Formula	Space group	experimental value	Method	Result
rhombohedral Zn3Al2Te6	#146	-	HSE06	computed least direct gap 2.53 eV
half-Heusler HfIrSb	F-43m	-	r2SCAN	computed least direct gap 1.37 eV
hexagonal Na3H(CN2)	#194	-	HSE06	computed least direct gap 4.13 eV; density 1.87 g/cm³
tetragonal RbCrF3 perovskite	-	-	r2SCAN	computed least direct gap 1.68 eV
hexagonal BaHSeI	#186	-	HSE06	computed least direct gap 4.34 eV
orthorhombic thallium tin triiodide	#63	-	HSE06	computed least direct gap 2.21 eV
Cu2BeSiSe4	I-42m	-	HSE06	computed least direct gap 1.75 eV
Tl2HgO2	P21/c	-	r2SCAN+rVV10	computed least direct gap 1.60 eV
orthorhombic LiBaI3	#74	-	HSE06	computed least direct gap 4.08 eV
MgAl2SiP4	Cmc21	-	HSE06	computed least direct gap 1.87 eV
trigonal mercuric bromide	#164	HgBr2 (Cmc21): band gap 3.5 eV (end member of Hg(Br,I)2 series)	HSE06	computed least direct gap 2.82 eV
orthorhombic magnesium chromate	#63	-	HSE06	computed least direct gap 3.87 eV
α-copper indium diselenide	-	band gap 1.04 eV (chalcopyrite), density 5.65 g/cm³ (chalcopyrite)	HSEsol	computed least direct gap 0.80 eV; density 5.83 g/cm³; energy above competing phases -71 meV/atom
LiAuBr4	P-42c	-	HSE06	computed least direct gap 2.23 eV; density 4.46 g/cm³; energy above competing phases 37 meV/atom
hexagonal titanium dioxide	#180	TiO2 (anatase, I41/amd): smallest direct gap 3.98 eV (experiment quoted from earlier work); TiO2 (rutile, P42/mnm): density 4.24 g/cm³ (specific gravity of mineral)	HSE06	computed least direct gap 5.21 eV; density 2.27 g/cm³; energy above competing phases 74 meV/atom
tetragonal potassium tetrafluoroaluminate	#127	-	HSE06	computed least direct gap 9.69 eV